formula, symmetry, system, experiment, functional, remark, result
Pb3TiO5, P21, -, -, r²SCAN, -, electron polaron level depth (E_CBM − ε_pol) 1.01 eV; E_ST (electron) 0.02 eV
Cs7F15Ni4, "P2_1/c, #14", -, -, HSE06, -, ε_∞ 2.33; index of refraction (n) 1.53; linear birefringence 0.009; R (below E_g) 0.043; electronic contribution to the polarizability 36.0 Å³ per formula unit
Fe2Pd3Pt2, "C2/m, #12", -, -, r²SCAN, -, bulk modulus K 196 GPa
skutterudite LaRu4Sb12, -, -, "C11 167.6 GPa (single crystal, 77 K, ultrasound)", GGA-PBEsol, -, polycrystalline shear modulus G 53.8 GPa; aggregate Young's modulus 138 GPa; polycrystalline Poisson's ratio ν 0.285; elastic constant C11 211 GPa; elastic constant C12 55.1 GPa; elastic constant C13 55.1 GPa
MoTi2Zn, "Fm-3m, #225", -, -, r²SCAN, -, mean Bader atomic volume of titanium 10.9 Å^3; mean Bader atomic volume of molybdenum 23.1 Å^3; mean Bader atomic volume of zinc 17.1 Å^3
okayamalite (B2Ca2O7Si), -, vacant B site (Va(B)), -, r2SCAN with HSE06 band edges, further charges may be stable, number of unpaired electrons (q = +2) 1; number of unpaired electrons (q = +1) 2; number of unpaired electrons (q = 0) 1; number of unpaired electrons (q = -1) 0.00; number of unpaired electrons (q = -2) 1; number of unpaired electrons (q = -3) 0.00
AlO6TiV2, "R3, #146", -, -, r2SCAN+U, -, electron effective mass in the ab plane 9.8 mₑ; c-axis electron effective mass 25 mₑ
Li2O4PTl, "I-42m, #121", -1% uniaxial strain along [100], -, PET-MAD-S 1.6 (machine-learned potential), -, atomic volume 12 Å³/atom